Simulation summary

HfNiAl (space group P-62m), neutral nickel vacancy defect, 1a site (0, 0, 0), Ni-rich conditions / r2SCAN / unrelaxed formation energy E<sub>f</sub>: 2.18 eV / net moment change: 0.0 μB
C<sub>14</sub>H<sub>8</sub>AuFeN<sub>7</sub> (space group C2/m) / r2SCAN+rVV10 / ΔE<sub>f</sub>: 0.06 eV per atom
NbSe<sub>3</sub> (niobium triselenide) (space group P2<sub>1</sub>/m) / r2SCAN+rVV10 / C<sub>abs</sub>/V of a small sphere in water (400–700 nm): 11 μm²/μm³ / C<sub>abs</sub>/V of a small sphere in water (700–1350 nm): 5.4 μm²/μm³
LiYSeS (space group R3m) / r2SCAN / ΔE<sub>f</sub>: -2.04 eV per atom
CuPt<sub>2</sub>O<sub>3</sub>(100) surface (space group Cccm) / r2SCAN+rVV10 / surface formation energy: 1.61 J/m2
Ni2Pt2Cu (space group Immm) / r2SCAN / intensity reflection coefficient at 450 nm: 61 % / intensity reflection coefficient at 550 nm: 67 % / intensity reflection coefficient at 633 nm: 71 % / intensity reflection coefficient at 650 nm: 72 %
Sr<sub>3</sub>BCNCl<sub>2</sub> (space group Pnma) / r2SCAN shifted to the HSE06 gap / refractive index at 589 nm for light polarized along a: 2.01 / RI at 589 nm (along b): 2.01 / RI at 589 nm (along c): 2.29
Sc<sub>4</sub>CoNi<sub>2</sub>Au (space group R-3m) / r2SCAN / ΔE<sub>f</sub>: -0.50 eV per atom
Sc<sub>7</sub>SiS<sub>5</sub> (space group Cmcm), neutral scandium vacancy defect, 8f site at (0, 0.36, 0.54), Sc-rich conditions / r2SCAN / unrelaxed formation energy E<sub>f</sub>: 1.50 eV / net moment change: 0.0 μB
BaGa4Se7 (space group Pc) / r2SCAN+rVV10 and r2SCAN (remark: signs depend on the cell's orientation) / piezo coefficient d11: -6.7 pC/N / piezo coefficient d12: 1.8 pC/N / piezo coefficient d13: 4.2 pC/N / piezo coefficient d15: 0.9 pC/N / piezo coefficient d24: -11.0 pC/N / piezo coefficient d26: -2.4 pC/N
Sc<sub>4</sub>Zr<sub>5</sub> (space group I4/mmm) / r2SCAN / elastic shear modulus: 32.4 GPa / Young's modulus E: 84.3 GPa / Poisson ratio (ν): 0.30 / crystallographic density D<sub>x</sub>: 4.92 g cm⁻³ / modulus of hydrostatic compression: 70.3 GPa / universal anisotropic index: 1.3
Fe<sub>5</sub>Ga<sub>3</sub>(111) surface (space group Cmmm) / r2SCAN / vacuum work function: 4.34 eV
K<sub>2</sub>LiNp<sub>3</sub>S<sub>8</sub> (space group P1) / r2SCAN+rVV10 shifted to the HSE06 gap / calculated energy difference ΔE (absorption onset minus band gap): 0.12 eV / direct absorption onset at α = 10 μm⁻¹: 1.94 eV / direct-transition absorption coefficient α(589 nm): 7.1 per μm / ideal solar cell efficiency for a 0.5 μm thick absorber with direct absorption only: 27.4 %
CaCu<sub>2</sub>S<sub>2</sub> (space group P-3m1), cobalt on the copper site, at the chemical potential limit most favorable to the defect / r2SCAN with HSE06 band edges (remark: further charges may be stable) / E<sub>form</sub> at the VBM (q = +1): 0.06 eV / E<sub>form</sub> at the VBM (q = 0): 0.86 eV / E<sub>form</sub> at the VBM (q = -1): 3.37 eV / E<sub>form</sub> at the VBM (q = -2): 6.32 eV
LiTa3O8 (space group C2/c) / r2SCAN / bandgap pressure coefficient α<sub>P</sub>: 8.5 meV/GPa / calculated volume deformation potential of the band gap a<sub>V</sub>: -1.01 eV / calculated change in the smallest direct energy gap per unit volumetric strain: -1.04 eV / modulus of hydrostatic compression: 119 GPa
BaCu<sub>2</sub>S<sub>2</sub> (space group I4/mmm) / r2SCAN (remark: doubtful: the differences between the cells may be largely numerical noise or rounding) / lowest optical phonon frequency at Γ (imaginary shown as negative): 74.95 cm-1
InAl3P2SbAs (space group Amm2) / PET-MAD-S 1.6 (machine-learned potential) / lowest optical phonon frequency at Γ (imaginary shown as negative): 41.67 cm-1
V<sub>2</sub>Mn<sub>3</sub>Al (space group Cmmm), +0.8% uniaxial deformation along [100] / r2SCAN (remark: doubtful) / largest Mn–ligand distance in the first coordination shell: 3.043 Å / average transverse strain: -0.095 %
AgAlP<sub>2</sub>S<sub>6</sub> (space group Fdd2) / r2SCAN / elastic modulus c<sub>44</sub>: 21.7 GPa / elastic modulus c<sub>55</sub>: 7.9 GPa / elastic modulus c<sub>66</sub>: 20.1 GPa
YPuAs<sub>2</sub> (space group R-3m) / r2SCAN / occupation n_4d per Y atom: 1.9 / occupation n_6d per Pu atom: 2.2 / occupation n_5f per Pu atom: 5.3 / centre of gravity of the occupied Pu 5f states with respect to the Fermi energy: -0.97 eV / occupation n_4s per As atom: 1.4 / centre of gravity of the occupied As 4s states with respect to the Fermi energy: -10.28 eV
half-Heusler FeTiTe, at 600 kelvin / r2SCAN / median MFP of heat-carrying phonons: 29 nm / median v<sub>g</sub> (heat carriers): 3.0 km s⁻¹ / median τ<sub>ph</sub> (heat carriers): 7.3 ps
film of AlAs (110) [F-43m] on K<sub>3</sub>P (10-10) [P6<sub>3</sub>/mmc] / r2SCAN+rVV10 / W<sub>sep</sub>: 0.484 J/m2 / shortest nearest-neighbor distance across the interface: 2.46 Å / interface dipole: 2.46 eV
In<sub>2</sub>Te<sub>2</sub>Se (space group I4<sub>1</sub>md) / r2SCAN+rVV10 / calculated bandgap: 1.49 eV
Tc<sub>2</sub>Ge (space group I4/mmm) / r2SCAN / crystallographic density D<sub>x</sub>: 10.68 g cm⁻³ / E<sub>compound</sub> − E<sub>competing</sub> phases: 10 meV/atom / cohesive energy of the solid: 5.58 eV per atom / electronic density of states at the Fermi level N(E<sub>F</sub>): 0.50 per eV per atom
W2Ru3Cu3 (space group Amm2) / PBEsol / volume per atom: 13.2 A^3/atom
kesterite AgCuZnSnSe<sub>4</sub>, nitrogen on the selenium site, at the chemical potential limit most favorable to the defect / r2SCAN+rVV10 with HSE06 band edges / E<sub>form</sub> at the VBM (q = 0): 3.57 eV / E<sub>form</sub> at the VBM (q = -1): 3.60 eV
Ce<sub>4</sub>CO<sub>3</sub> (space group R-3m) / r2SCAN / volume per atom: 16.3 A^3/atom
Cr<sub>4</sub>N (space group Cmmm), at a pressure of 7.5 GPa / SCAN / calculated bandgap: 0.00 eV
InGa<sub>5</sub>Al<sub>2</sub>P<sub>2</sub>As<sub>6</sub> (space group Fmm2), -3% (001) biaxial strain / PET-OMat-S (machine-learned potential) / volume per atom: 22.9 A^3/atom
SmBr<sub>3</sub> (samarium(III) bromide) (space group Cmcm) / r2SCAN+rVV10 / percent expansion of the a axis for 1% volume expansion: 0.08 / axial strain ε<sub>b</sub> (%) at a volume strain of 1%: 0.73 / linear strain along c (%) per 1% increase in volume: 0.19
orthorhombic perovskite strontium hafnate (space group Pnma) / HSE06 / calculated smallest direct band-gap energy E<sub>g</sub>,dir: 5.86 eV / calculated band gap including spin-orbit coupling: 5.75 eV / calculated direct band gap with SOC: 5.75 eV; vs experimental value: SrHfO3 (Pnma): band gap = 6.1 eV (film, spectroscopic ellipsometry)
paracelsian (barium aluminosilicate), holes / HSE06 + SOC (remark: The holes are so heavy that they may hop rather than move in bands, which the calculation assumes) / S at carrier concentration 1e+18 cm⁻³ and T = 300 K: 775 μV K⁻¹ / S at carrier concentration 1e+19 cm⁻³ and T = 300 K: 577 μV K⁻¹ / S at carrier concentration 1e+20 cm⁻³ and T = 300 K: 378 μV K⁻¹ / S at carrier concentration 1e+21 cm⁻³ and T = 300 K: 179 μV K⁻¹